First-principles data

[r2SCAN+U+rVV10] monoclinic K₂VCl₄F₂ (space group C2/m): average spin moment per V atom including induced moments = 1 μB
[PBEsol] orthorhombic GeSi₅C₆ (space group C222): ΔEf = -0.16 eV per atom
[r2SCAN] cubic La₄RuIn (space group F-43m): K0 = 51 GPa
[r2SCAN] orthorhombic CaAu₅In₂ (space group Immm): spectral width of the hyperbolic regime = 0.00 eV, interband ε2 averaged over 800–2500 nm = 51
[r2SCAN with HSE06 band edges] Nb₃Pb–diamond(110) interface (remark: this method failed its lab check): φBn = 4.29 eV, φBp = 1.01 eV
[r2SCAN+rVV10] monoclinic C₅H₁₂ClNO₂ (space group P2₁): electron band mass = 6.00 m₀
[r2SCAN+D3(BJ)] monoclinic SiH₄ (silane) (space group C2/c) (remark: doubtful: two programs disagree under rev-vdW-DF2): volume per atom = 12.1 Å³ per atom
[RPA] β-NiGa, structure relaxed at the r²SCAN level: ΔEf = -0.38 eV per atom; vs experiment: formation enthalpy = -89.81 kJ/mol, or -0.4654 eV/atom (powder, 298 K, direct synthesis calorimetry)
[HSE06] Cu3Sn (space group Pm-3m): electronic density of states near the Fermi level (within about 0.4 eV) = 0.241 states/eV per atom, highest phonon frequency at q = 0 for the cell used in the calculation = 208.3 1/cm
[PBEsol] tetragonal Mg₄AlSn (space group P4/mmm): electronic density of states near the Fermi level (within about 0.2 eV) = 0.345 states/eV per atom, Voigt–Reuss–Hill shear modulus = 23.40 GPa, polycrystalline Young's modulus (Hill) = 59.17 GPa, elastic constant C11 = 70.75 GPa, elastic constant C12 = 23.38 GPa, elastic constant C13 = 30.51 GPa
[HSE06+D3] tetragonal Na₂MnGe₂Se₆ (space group I4/mcm) (remark: D3 may have made this false): a = 7.558 Å, cell length c = 18.812 Å; vs experiment: a = 7.772, c = 19.077 Å (153 K, diffraction)
[r2SCAN] rhombohedral FrTe₂O₆ (space group R-3m): energy above the convex hull = 0.0 meV/atom, calculated density = 6.66 g/cm^3, DFT+SOC formation energy = -1.254 eV per atom
[r2SCAN+rVV10] triclinic BaHgSn₂Cl₈ (space group P-1), 119Sn Mössbauer spectrum: isomeric shift of Sn referred to CaSnO₃ or SnO₂ = 3.91 mm/s, QS(Sn) = 1.02 mm/s, EFG tensor eigenvalue Vzz for Sn = -12.2 ×10²¹ V/m², EFG asymmetry parameter η at the Sn site = 0.21
[OFR2] rhombohedral CsLuS₂ (space group R-3m): volume per atom = 26.9 Å³ per atom
[r2SCAN] orthorhombic TlCuHfS₃ (space group Cmcm): optical dielectric constant = 8.72, lattice contribution to the permittivity ε_latt = 26.8, refraction index = 2.95, n_max − n_min = 0.381, below-gap reflectance = 0.244, optical polarizability = 22.1 Å³ per formula unit
[r2SCAN+SOC] rhombohedral BaPdAlGa (space group R3m), lattice fixed to that of BaPdZnGa: theoretical VBM–CBM gap = 0.00 eV
[r2SCAN] orthorhombic TlNbB₂O₆ (space group Pna2₁): average QTAIM charge of Tl = 0.85 e, average QTAIM charge of Nb = 2.93 e, average QTAIM charge of B = 2.43 e, average QTAIM charge of O = -1.44 e
[r2SCAN] Zr2PdPtCu2In2 (space group P-4m2) (remark: metallic, and in good metals electrons carry most of the heat): electronic thermal conductivity LσT at 300 K (Wiedemann–Franz) = 16 W/m-K, K/G = 3.61, vl = 4.46 km s⁻¹, S-wave velocity VS = 2.01 km s⁻¹, vm = 2.26 km s⁻¹, Debye temperature (ΘD) = 261 K, minimum lattice thermal conductivity κ_min = 0.71 W/m-K
[r2SCAN+U+rVV10] orthorhombic MoBr₂Cl (space group Pmmn): ΔEf = -0.99 eV per atom
[LDA] tetragonal Fe₂Pd₅Pt (space group I4/mmm): Ku = 0.605 MJ/m³, orbital magnetic moment μL of the most magnetic species = 0.083 μB, excess enthalpy over a mechanical mixture of Pm-3m FePd₃ and Pm-3m FePt₃ = -8.114 meV/atom, isotropic Poisson ratio (VRH) = 0.330, longitudinal wave speed cL in a polycrystal = 5.231 km s⁻¹, transverse wave speed cT in a polycrystalline solid = 2.636 km s⁻¹
[HSE06] tetragonal ordered ZnSe₀.₂₅Te₀.₇₅ (space group P-4m2): theoretical direct band gap = 2.105 eV
[r2SCAN] monoclinic ordered Ga₀.₄Al₀.₆P (space group Cm), +0.75% axial strain in the [100] direction: median photon energy of the optical transitions = 5.096 eV, strain energy = 0.537 meV/atom, uniaxial normal stress (compression negative) = 1.180 GPa
[HISS] H3OBr, sheet (remark: doubtful): conduction band minimum below the vacuum level = 2.06 eV
[r2SCAN] trigonal K₃AgCd₂F₉ (space group P-3m1): average QTAIM charge of K = 0.92 e, average QTAIM charge of Ag = 1.22 e, average QTAIM charge of Cd = 1.50 e, average QTAIM charge of F = -0.77 e
[r2SCAN+rVV10] Y4ZnN3 (space group P63/mmc), neutral H interstitial, 48-atom cell, from the pure elements: defect formation energy = -0.37 eV
[r2SCAN] tetragonal ZrTiSn (space group P4/nmm): electron occupation of the 4d subshell per zirconium atom = 3.1, mean energy of the filled zirconium 4d states measured from the Fermi level = -1.63 eV, electron occupation of the 3d subshell per titanium atom = 2.9, mean energy of the filled titanium 3d states measured from the Fermi level = -1.43 eV, electron occupation of the 5s subshell per tin atom = 1.3, mean energy of the filled tin 5s states measured from the Fermi level = -8.02 eV
[r2SCAN] Ca2AgRh3O8 (space group R3m): elastic stiffness C11 = 210 GPa, elastic stiffness C12 = 110 GPa, elastic stiffness C13 = 103 GPa, elastic stiffness C33 = 208 GPa, elastic stiffness C44 = 23.4 GPa, elastic stiffness C14 = 10.2 GPa
[r2SCAN] tetragonal Ag₄In₃ (space group I4/mmm): unscreened free-electron (Drude) plasma energy = 7.03 eV, smallest principal value of unscreened ħω_p = 6.42 eV, energy of the lowest plasmon mode = 9.52 eV, −ε′/ε″ (633 nm) = 1.0, αs (opaque sample) = 20 %, T_vis of a 10 nm film = 19 %
[PBEsol] L10 FeNi (space group P4/mmm), (110) surface, 3.5 Å film: theoretical VBM–CBM gap = 0.00 eV
[r2SCAN] tetragonal CaRuIrC₂ (space group I-4m2): colour parameter L* = 69, a* value = -3, yellowness (b*) = 7, chroma in the CIE L*a*b* colour space = 7
[LDA] orthorhombic Ba₃Gd₂P₄S₁₆ (space group Pbcn) (remark: in its own antiferromagnetic order): net magnetic moment μ = 0.00 μ_B/atom
[r2SCAN] hexagonal SmMn₆Sn₆ (space group P6/mmm): shear elastic modulus = 47.4 GPa, tensile modulus = 114 GPa, Poisson's ratio = 0.20, calculated density = 7.63 g/cm^3, K = 61.9 GPa, universal anisotropy factor AU = 0.06